Computed values

Calculations on the Sb_Te⁰ defect (site 2 of 3) in Sc5SbTe5 in P-1 (33-site supercell) with PBEsol yield a DOS near EF (about ±0.4 eV) of 0.385 states/eV per atom.

Calculations on Ca7SiN6 in Pbcn (start: r²SCAN) with GW (G₀W₀@r2SCAN) yield a calculated Eg of 3.1 eV.

Calculations on NiZnGaAl in F-43m with PBEsol yield a DOS near EF (about ±0.2 eV) of 0.507 states/eV per atom, an average band velocity magnitude at EF of 6.735 10⁵ m/s, a free-carrier plasma energy averaged over all directions of 6.781 eV and an orientationally averaged ρλ figure of merit of 8.046 10⁻¹⁶ Ω m².

Calculations on the Li_Mg defect in antifluorite dimagnesium stannide with DD-RSH-CAM yield an E(0/-) - E_VBM of 0.01 eV and an E_CBM - E(0/-) of 0.07 eV.

With r2SCAN, we obtain for NdC6N9 in Cmcm a shear elastic modulus of 15.5 GPa, a Young modulus of 40.0 GPa, a transverse contraction ratio of 0.29, a ρ of 2.43 g/cm^3, a bulk modulus −V(∂P/∂V) of 22.3 GPa and a universal anisotropy index A^U of 3.0.

Calculations on Ga2Ge2O7 in C2/m with HSE06 yield a calculated Eg of 4.5 eV.

With r2SCAN, we obtain for caesium magnesium phosphate in P21/c a bulk modulus B of 41 GPa.

Calculations on Ag2WTe4 in I-42m with BEEF-vdW yield an average electron effective mass of 0.84 m₀.

Calculations on C5H4N2O3S2 in P-1 with r2SCAN+rVV10 yield an electron density-of-states effective mass of 2.6 m₀, a CB effective density of states at 300 K of 1.1e+20 per cm³, an E_CB2 − E_CB1 of 0.10 eV, a hole effective mass mh* of 1.9 m₀, a valence-band density-of-states effective mass of 3.0 m₀ and a hole effective density of states (Nv) at 300 K of 1.3e+20 per cm³.

Calculations on monazite-type calcium selenate in P21/c with r2SCAN yield an E_hull of 8 meV per atom, a cohesive energy per atom of 4.47 eV per atom and a ρ of 3.87 g/cm^3. Experimentally, CaSeO4 (tetragonal, I41/a) has a density of 3.93 g/cm³.

With vdW-DF-C09, we obtain for Ba2SrSn3O9 in Cmmm (remark: doubtful) a directionally averaged hole effective mass (harmonic mean) of 1.004 m₀.

With r2SCAN with HSE06 band edges, we obtain for the Al_Cu defect in CuAlSeS in I212121 (remark: further charges may be stable) an E(2+/0) - E_VBM of 1.75 eV, an E_CBM - E(2+/0) of 0.88 eV, an E(0/-) - E_VBM of 2.52 eV and an E_CBM - E(0/-) of 0.10 eV.

Calculations on Sc5Ir4Pd in P4/mmm with HSE06 (remark: doubtful: it includes the strain energy of another functional's geometry) yield a formation energy of -1.2 eV per atom.

Calculations on the Va_V⁰ defect in KTl3Cr2V2F12 in P-4m2 (vanadium-rich environment) with r2SCAN yield a formation energy of 0.6 eV.

With r2SCAN, we obtain for TiVW4 in C2/m a nearest-neighbour spacing d(W–W) of 2.67 Å, a shortest V–W distance of 2.70 Å and a shortest Ti–W distance of 2.73 Å.

With r2SCAN, we obtain for CaLaO(BO3) in Pnma a Ca a-axis RMS displacement at 298 K of 0.090 Å, a Ca rms displacement from equilibrium along b, ⟨u_b²⟩^(1/2), at 298 K of 0.096 Å, a root mean square atomic displacement (Ca, ∥ c, 298 K) of 0.087 Å, a La a-axis RMS displacement at 298 K of 0.073 Å, a La rms displacement from equilibrium along b, ⟨u_b²⟩^(1/2), at 298 K of 0.068 Å and a root mean square atomic displacement (La, ∥ c, 298 K) of 0.081 Å.

With r2SCAN+rVV10, we obtain for dicesium hexachloroiridate in Fm-3m a hole effective density of states (Nv) at 300 K of 2.2e+20 per cm³ and a ΔE to VB top of opposite spin of 0.22 eV.

Calculations on columbite-type magnesium metaniobate with r2SCAN yield a volume per atom of 11 Å^3/atom. When it is measured, the volume is 11.31 Å³/atom (diffraction).

With r2SCAN, we obtain for Co3PtAl4 in P4/mmm a real part ε1 of the complex permittivity for 633 nm light of 1.4 and a dielectric loss factor ε″ at 633 nm wavelength of 13.

Calculations on CrAlB in Cmcm with r2SCAN (remark: metallic, and in good metals electrons carry most of the heat) yield a bulk-to-shear modulus ratio of 1.29, a longitudinal wave velocity of 9.23 km/s, a sound velocity vT (shear mode) of 5.70 km/s, a mean sound speed of 6.29 km/s, a TD of 865 K and a minimum lattice contribution to the thermal conductivity of 2.5 W/(m·K).

With PBEsol, we obtain for YScTi4Co2 in P-1 ((2,2) superlattice) a volume per atom of 17 Å^3/atom.

Calculations on ordered BaAu2Ga1.5Al0.5 in P-4m2 with r2SCAN yield a Ba-5d N(EF) per eV per Ba atom of 0.63, an Au-5d N(EF) per eV per Au atom of 0.095, a Ga-4s N(EF) per eV per Ga atom of 0.041, a Ga-4p N(EF) per eV per Ga atom of 0.75 and an Al-3p N(EF) per eV per Al atom of 0.61.

Calculations on Cu7Ag in Cmmm with r2SCAN yield an interband imaginary permittivity ε″ at 0.5 eV of 20, an interband imaginary permittivity ε″ at 0.75 eV of 5.0, an interband imaginary permittivity ε″ at 1 eV of 2.2, an interband imaginary permittivity ε″ at 1.25 eV of 1.2, an interband imaginary permittivity ε″ at 1.5 eV of 0.75 and an interband imaginary permittivity ε″ at 2 eV of 7.0.

With r2SCAN, we obtain for Ca4Sb2S in I-42d a Kurtz–Perry effective second-harmonic generation coefficient dKP of 2.78 pm/V, a largest nonlinear optical coefficient d with fundamental and second harmonic polarised in the same direction of 3.80 pm/V and a nonlinear optical Miller delta δM of 0.008 pm/V.

Calculations on diindium selenide in Pnnm with r2SCAN+rVV10 yield a shortest In–Se distance of 2.76 Å.

Calculations on α-strontium metasilicate in C2/c (+2.4% biaxial strain parallel to (001)) with DD-r2SCANH yield a calculated smallest valence-to-conduction band gap at the same k-point of 8.559 eV.

With r2SCAN+U, we obtain for Ni2Se3O8 in C2/c a bulk-to-shear modulus ratio of 1.56, a longitudinal wave velocity of 4.55 km/s, a sound velocity vT (shear mode) of 2.67 km/s, a mean sound speed of 2.96 km/s, a TD of 366 K and a minimum lattice contribution to the thermal conductivity of 0.95 W/(m·K).

Calculations on Pb2GeF8 in C2/m with r2SCAN yield a hole mass 9° off the ab-plane normal of 1.4 m₀, a b-axis hole effective mass of 3.2 m₀ and a hole mass 9° off the a-axis of 7.9 m₀.

With r2SCAN, we obtain for LaPtSiN in P4/nmm a single-crystal elastic constant C11 of 206 GPa, a single-crystal elastic constant C12 of 104 GPa, a single-crystal elastic constant C13 of 122 GPa, a single-crystal elastic constant C33 of 318 GPa, a single-crystal elastic constant C44 of 80.9 GPa and a single-crystal elastic constant C66 of 39.8 GPa.

With r2SCAN, we obtain for BaInN in P4/nmm a ρ of 6.147 g/cm^3, a mean nearest-neighbor separation of 2.306 Å, a lattice parameter a of 4.103 Å, a c-axis lattice parameter of 8.540 Å and a ⟨dNN⟩ (Ba site, 5-fold coordination) of 2.883 Å.

With HSE06+SOC, we obtain for holes in SrCaGa4O8 in Imm2 a thermopower S with 1e+18 carriers/cm³ at 300 K of 693 μV/K, a thermopower S with 1e+19 carriers/cm³ at 300 K of 495 μV/K, a thermopower S with 1e+20 carriers/cm³ at 300 K of 299 μV/K and a thermopower S with 1e+21 carriers/cm³ at 300 K of 121 μV/K.

Calculations on Nb2RhAu2 in Immm with r2SCAN yield a width of the photon-energy range with hyperbolic dispersion of 0.00 eV and an absorptive part ε2 of the interband dielectric function averaged from 800 to 2500 nm of 44.